Simulation summary

cubic KLiO in F-43m
functional: DFT (r2SCAN)
remark: without LO-TO splitting
highest optical phonon frequency at Γ: 311 cm-1

cubic KAg3ZrSe4 in P-43m, +1.6% strain along the [110] axis, no transverse cell relaxation
functional: DFT-PBEsol
remark: without LO-TO splitting
highest optical phonon frequency at Γ: 285 cm-1

Heusler HfPd2Sn in Fm-3m
functional: hybrid DFT (HSE06)
remark: without LO-TO splitting
highest optical phonon frequency at Γ: 145 cm-1

orthorhombic NaIO3 in Pnma
functional: DFT (r2SCAN)
remark: without LO-TO splitting
highest optical phonon frequency at Γ: 798 cm-1

tetragonal ScHf4Tl5 in P4/mmm
functional: PET-OMat-S (machine-learned potential)
remark: without LO-TO splitting
highest optical phonon frequency at Γ: 181 cm-1

NbCdI4 in C2/m
functional: rVV10
remark: without LO-TO splitting
highest optical phonon frequency at Γ: 197 cm-1

monoclinic MgSn(SO4)2 in C2/m
functional: DFT (r2SCAN)
remark: has imaginary modes; without LO-TO splitting
highest optical phonon frequency at Γ: 1258 cm-1

Ba2MnInSe5 in Cmc21
functional: r2SCAN+rVV10
remark: without LO-TO splitting
highest optical phonon frequency at Γ: 261 cm-1

orthorhombic Rb2PdTe2 in Immm
functional: r2SCAN+rVV10
remark: without LO-TO splitting
highest optical phonon frequency at Γ: 196 cm-1

Na2ScO6Cl in R-3
functional: DFT-PBEsol
remark: doubtful: two programs disagree under PBEsol; without LO-TO splitting
highest optical phonon frequency at Γ: 751 cm-1

WZ InP, -2.4% strain along the [11-20] axis, no transverse cell relaxation
functional: Vashishta (force field)
remark: without LO-TO splitting
highest optical phonon frequency at Γ: 368 cm-1
measured: unstrained InP (zinc blende, F-43m): highest zone-centre phonon 302 cm⁻¹ (confocal micro-Raman)

LaCoAl5 in P4/mmm, at 6 GPa
functional: optB88-vdW
remark: without LO-TO splitting
highest optical phonon frequency at Γ: 391 cm-1

monoclinic In2Ga5N4As3 in Cm
functional: DFT (r2SCAN)
remark: without LO-TO splitting
highest optical phonon frequency at Γ: 611 cm-1

monoclinic Eu2GeSe4 in P21
functional: PBEsol+U
remark: without LO-TO splitting
highest optical phonon frequency at Γ: 287 cm-1

trigonal Ag4In3Sn3 in P3m1
functional: PET-OMat-S (machine-learned potential)
remark: without LO-TO splitting
highest optical phonon frequency at Γ: 149 cm-1

rhombohedral PtMn in R-3m
functional: DFT-PBEsol
remark: not the ground state; doubtful; without LO-TO splitting
highest optical phonon frequency at Γ: 311 cm-1

tetragonal SrCu2O2 in I41/amd, +2% [001] uniaxial strain
functional: DFT (r2SCAN)
remark: without LO-TO splitting
highest optical phonon frequency at Γ: 593 cm-1

half-Heusler DyPtSb
functional: DFT (r2SCAN)
remark: without LO-TO splitting
highest optical phonon frequency at Γ: 152 cm-1

CaLaAuNi in Amm2
functional: PET-OMat-S (machine-learned potential)
remark: without LO-TO splitting
highest optical phonon frequency at Γ: 208 cm-1

trigonal LiBF4 in P3121
functional: DFT (r2SCAN)
remark: without LO-TO splitting
highest optical phonon frequency at Γ: 1144 cm-1

monoclinic Sr2TmSbO6 in P21/c
functional: DFT (r2SCAN)
remark: without LO-TO splitting
highest optical phonon frequency at Γ: 759 cm-1

cubic TiIrZnGa in F-43m
functional: DFT-PBEsol
remark: without LO-TO splitting
highest optical phonon frequency at Γ: 255 cm-1

monoclinic ordered BaLuAgSe0.5S2.5 in Cm
functional: DFT-PBEsol
remark: without LO-TO splitting
highest optical phonon frequency at Γ: 280 cm-1

Mg2CoPtCu4 in I4/mmm
functional: DFT-PBEsol
remark: not the ground state; without LO-TO splitting
highest optical phonon frequency at Γ: 346 cm-1

KInBr3 in P-3
functional: r2SCAN+rVV10
remark: without LO-TO splitting
highest optical phonon frequency at Γ: 243 cm-1

tetragonal Hf2Zr2O in P4/mmm
functional: DFT (r2SCAN)
remark: without LO-TO splitting
highest optical phonon frequency at Γ: 450 cm-1

TlAlPAs in R3m
functional: DFT (r2SCAN)
remark: without LO-TO splitting
highest optical phonon frequency at Γ: 431 cm-1

monoclinic BiAlS3 in P21/m
functional: DFT (r2SCAN)
remark: without LO-TO splitting
highest optical phonon frequency at Γ: 431 cm-1

C14H24N2NiO15P4 in C2/c
functional: r2SCAN+rVV10
remark: without LO-TO splitting
highest optical phonon frequency at Γ: 3445 cm-1

MgZn4Se3Te2 in Cm, +2% biaxial strain in the (001) plane
functional: DFT (r2SCAN)
remark: without LO-TO splitting
highest optical phonon frequency at Γ: 285 cm-1

orthorhombic Gd3BiO7 in Cmcm
functional: DFT (r2SCAN)
remark: without LO-TO splitting
highest optical phonon frequency at Γ: 696 cm-1

TiPtHg in P4/nmm
functional: DFT (r2SCAN)
remark: without LO-TO splitting
highest optical phonon frequency at Γ: 257 cm-1